Computed values

Q: What does r²SCAN give for phi-AgIn2 (I4/mcm) (-2% biaxial strain in the (001) plane)?
A: The lowest zone-center optical phonon frequency (negative if imaginary) is 47.13 cm⁻¹.

Q: What does r²SCAN give for Mg2Co2Ge (#127)?
A: The ωp is 1.86 eV, the rms band velocity at the Fermi level is 1.59 ×10⁵ m/s, the product of resistivity and mean free path is 26.0 ×10⁻¹⁶ Ω m², the lowest free-carrier plasma energy is 1.28 eV, the plasma frequency along the direction where it is highest is 2.09 eV and the ρλ along the most favorable axis is 20.5 ×10⁻¹⁶ Ω m².

Task: estimate the r2SCAN+rVV10 result for Au2GaAlSe4 (I-4).
Answer: mean net atomic charge of Au from Bader analysis 0.05 e, mean net atomic charge of Ga from Bader analysis 1.08 e, mean net atomic charge of Al from Bader analysis 2.20 e and mean net atomic charge of Se from Bader analysis -0.85 e

Q: What does GGA-PBEsol give for Sr3PbSe4 (Pmmm)?
A: The polycrystalline transverse sound velocity is 2.245 km/s and the Debye temperature from elastic wave velocities is 240.3 K.

Q: What does GGA-PBEsol give for ScHfN2 (R-3m)?
A: The K0 is 246 GPa.

Q: What does r²SCAN give for SrYCuS3 (#63)?
A: The vibrational frequency with the highest IR intensity is 206 cm⁻¹, the integrated IR intensity (strongest peak) is 808 km/mol, the total infrared absorption intensity is 2215 km/mol and the largest ωLO among the polar modes is 321 cm⁻¹.

Task: estimate the HSE result for Ca2HfO4 (#55).
Answer: calculated direct gap Eg^dir 5.46 eV, calculated band gap with SOC 5.46 eV and calculated Eg^dir (with SOC) 5.46 eV

Q: What does r2SCAN + SOC give for Y6CrSb2 (#189)?
A: The Cr orbital magnetic moment (spin quantization axis along c) is -0.022 μB and the Cr orbital magnetic moment (spin quantization axis along a) is -0.027 μB.

Q: What does r2SCAN+rVV10 shifted to the HSE06 gap give for Sr6Sb2AsP (P21/c)?
A: The calculated absorption edge offset above Eg is 0.14 eV, the direct-transition absorption onset at α = 10 × 10⁴ cm⁻¹ is 2.20 eV, the direct absorption coefficient at 589 nm is 5.3 per μm and the maximum theoretical PV efficiency for a 0.5-micrometer-thick absorber (direct absorption only) is 26.5 %.

Task: estimate the HSE result for UMn2Ge2 (#139).
Answer: calculated electronic band gap 0.00 eV
When it is measured, the band gap is 0 eV (a metal, no gap).

Q: What does r²SCAN give for Sc2MgZr2 (#164)?
A: The 450 nm reflectance is 62 %, the 550 nm reflectance is 59 %, the 633 nm reflectance is 57 % and the 650 nm reflectance is 58 %.

Q: What does HSE give for NbP2 (niobium diphosphide) (#12) (+1% biaxial strain in (001), no Poisson relaxation)?
A: The calculated electronic band gap is 0.00 eV.